Computed values

Compound; Symmetry; Case; Functional; Remark; Result; measured
fluorosulfonyl azide; Cc; -; r²SCAN+rVV10; -; VB1–VB2 splitting 0.00 eV; -
Ba2 Eu1 Np1 O6; P2₁/c; -; DFT-r2SCAN; -; volume 17 Å^3/atom; -
Mg1 Ni2 Te3; P6₃22; -; DFT-PBEsol; -; calculated energy band gap 0.0 eV; -
AlGaN₂ (0001) covered by Mo₂C; -; -; DFT-r2SCAN; -; specific interface energy γi 0.91 J/m^2; -
CrBON; Pmc21; -; DFT-r2SCAN; -; "number of 2p electrons per nitrogen atom in filled states 4.2; N 2p-band center vs. VBM (occupied states) -5.21 eV"; -
CdI2-type zirconium diselenide; -; Mn substitutional on Zr; r²SCAN+rVV10 with HSE06 band edges; -; "number of unpaired electrons in the 0 charge state 3; number of unpaired electrons in the -1 charge state 4"; -
Cu1 La1 S1 Te1; P2₁/c; -; DFT-r2SCAN; -; "vibrational free energy at 50 K 25 meV per atom; vibrational free energy at 100 K 20 meV per atom; vibrational free energy at 200 K -4 meV per atom; vibrational free energy at 298 K -39 meV per atom; vibrational free energy at 600 K -189 meV per atom; vibrational free energy at 1000 K -448 meV per atom"; -
As1 Fe1 Se1; P2₁/c; -; DFT-r2SCAN; -; wavenumber of the highest-lying longitudinal polar phonon 374 1/cm; -
Cd1 S1 Se4 Zn4; Imm2; Sm substitutional on Cd; DFT-HSE06; 4f levels left out; "(1+/0) thermodynamic transition level above the valence band edge 2.28 eV; donor ionization energy (1+/0) 0.02 eV"; -
Na4 S1 Se3 Sn2 Te2; P1; -; DFT-PBEsol; -; "wavenumber of the lowest-lying optical phonon at the Brillouin zone centre (negative if imaginary) 21.93 1/cm; mean electronic dielectric constant ε∞ 5.033; long-wavelength refractive index n∞ averaged over polarisation directions 2.244"; -
Al4 Sr3; Immm; -; DFT-r2SCAN; -; "mean Bader basin volume V_Bader of Sr 23.4 Å³; mean Bader basin volume V_Bader of Al 37.4 Å³"; -
Cu1 Ga3 Sc3; C2/m; -; DFT-r2SCAN; -; "absorption cross section per particle volume (C_abs/V) for a small sphere immersed in water, 400 to 700 nm 21 μm²/μm³; absorption cross section per particle volume (C_abs/V) for a small sphere immersed in water, 700 to 1350 nm 5.9 μm²/μm³"; -
dysprosium chromite; Pnma; -; r²SCAN+U; -; volume 11 Å^3/atom; volume = 10.97 Å³/atom (diffraction)
silver metagermanate; Cmc2₁; (100) facet, t_film = 9.7 Å; MS-PBEl; doubtful: it includes the strain energy of another functional's geometry; surface formation energy 0.1 J/m^2; -
Ga1 In7 P8; F-43m; Ga on the In site, lattice site 4a (0 0 0), growth environment most favourable for its incorporation; r²SCAN+rVV10 with HSE06 band edges; -; defect formation enthalpy with the Fermi energy at midgap 0.02 eV; -
PtB; -; (100) film, about 8 Å thick; DFT-PBEsol; -; electron work function 5.2 eV; -
orthorhombic TiPd martensite; -; (100) facet, t_film = 13.6 Å; HSE12s; doubtful: it includes the strain energy of another functional's geometry; surface formation energy 1.8 J/m^2; -
P3 Tc2; C2/m; (001) facet, outermost layer TcP, subsurface P; DFT-r2SCAN; -; tensile surface stress τ averaged over in-plane directions 2.4 N/m; -
Ca2 O7 Rh2; Fd-3m; -; DFT-HSE06; -; calculated energy band gap 0.0 eV; -
Ba3CaSi2; Ibam; -; DFT-r2SCAN; -; bulk elastic modulus 22 GPa; -
Al1 P1 Pt5; P4/mmm; -; DFT-r2SCAN; -; interband ε2 averaged over 800–2500 nm 25; -
Ca1 O10 Si4 Sr1; P1; -; DFT-PBEsol; -; electron effective mass 0.42 m₀; -
B2 Mg3 Mn3 O10; P1; -; r²SCAN+U; -; "valence-band effective DOS at 300 K 3e+20 cm^-3; energy offset ΔE to the next same-spin valence band 0.56 eV; energy offset to the valence-band maximum of the other spin channel 0.01 eV"; -
Ag5 Al2 Ba1; Immm; -; DFT-r2SCAN; -; "real part ε1 of the complex permittivity for 633 nm light -17; imaginary part of the dielectric constant at a wavelength of 633 nm 11"; -
ZrTi2CdC2; P63/mmc; -; DFT-r2SCAN; -; "theoretical density 6.16 g/cm^3; E_compound − E_competing phases 32 meV per atom; atomization energy per atom 5.98 eV atom⁻¹; density of states at the Fermi energy 0.37 per eV per atom"; -
Al4 Fe3; C2/m; -; DFT-r2SCAN; -; formation energy -0.3 eV atom⁻¹; -
Au2TeS; Cm; -; r²SCAN with spin–orbit coupling; The undoped crystal's own electrons and holes change the coefficient by 10 μV/K or more up to 10²⁰ per cm³ at 300 K, up to 10²¹ at 600 K and up to 10²¹ at 900 K, and the second set's often at heavier doping and lower temperature too. Those values, of which some even have their sign reversed, hang on the overlap, and on giving electrons and holes the same relaxation time. r2SCAN can close a real gap. HSE06 gives these bands no gap; "Seebeck coefficient at zero doping and 300 K with 1/τ(E) ∝ DOS(E) -41 uV/K; Seebeck coefficient at zero doping and 600 K with 1/τ(E) ∝ DOS(E) -58 uV/K; Seebeck coefficient at zero doping and 900 K with 1/τ(E) ∝ DOS(E) -57 uV/K"; -
Bi1 Ga1 Mg6; Amm2; -; DFT-r2SCAN; -; formation energy 0.0 eV atom⁻¹; -
Al4 Fe1 Ni3; P4/mmm; -; DFT-r2SCAN; -; formation energy -0.6 eV atom⁻¹; -
Ba14 Ca1 N6 Na14; Fm-3m; -; DFT-r2SCAN; -; "C11 12.1 GPa; C12 5.2 GPa; C44 5.2 GPa"; -
Heusler HoPd₂Sn; -; (111) facet, outermost layer half a layer of Sn, subsurface Pd; DFT-r2SCAN; -; surface formation energy 1.3 J/m^2; -
cubic perovskite potassium cadmium fluoride; -; p-type transport; HSE06 with spin–orbit coupling; -; "maximum power factor divided by relaxation time at 300 K 35 ×10¹⁰ W/(m K² s); maximum power factor divided by relaxation time at 600 K 65 ×10¹⁰ W/(m K² s); maximum power factor divided by relaxation time at 900 K 90 ×10¹⁰ W/(m K² s)"; -